Crystal  Space group  Case  Theory  Result  lab value
CsCl-type HfRu  -  -  r²SCAN  formation energy -0.9 eV/atom  formation enthalpy = -183.6 kJ/mol (calorimetry)
La2HgSb4  P-4m2, #115  (111) facet  r2SCAN+rVV10  surface energy 0.8 J/m2  -